Computed values

r2SCAN run on ZrTi2NiPd3As4 in No. 6 finished: resistivity times mean free path along worst axis = 157 ×10⁻¹⁶ Ω m²
r2SCAN+D3(BJ) run on Al4PAsSb2 in No. 25 finished: formation energy = -0.40 eV/atom
r2SCAN+U run on CoAm2O4 in No. 2 finished: states at the Fermi level = 0.40 per eV per atom
r2SCAN shifted to the HSE06 gap run on K3NaP2O7 in No. 20 finished: refractive index at long wavelengths = 1.52, electronic permittivity = 2.30, refractive index at 589 nm = 1.53, birefringence at long wavelengths = 0.010, birefringence at 589 nm = 0.010, Abbe number = 78
r2SCAN+D4 run on alpha-beryllium chloride in No. 72 finished: lattice constant a = 5.231 Å, lattice constant b = 9.808 Å, lattice constant c = 5.210 Å; vs measured: a = 5.285, b = 9.807, c = 5.227 Å (diffraction, on the paper's own axes)
r2SCAN+rVV10 shifted to the HSE06 gap run on ordered SrSe0.8S0.2 in No. 139 finished: onset of direct absorption at 1 per μm = 3.63 eV, theoretical onset above band gap = 0.54 eV, onset of direct absorption at 10 per μm = 3.83 eV, direct absorption at 589 nm = 0.00 per μm, efficiency of an ideal solar cell 0.5 μm thick by direct absorption = 0.8 %
r2SCAN run on Ni3Pt2Ga2 in No. 12 finished: elastic constant (C46) = 0.5 GPa
r2SCAN run on K2(N3)Br in No. 127 finished: quadrupole coupling size (Br) = 5.52 MHz, highest NQR line (Br) = 2.82 MHz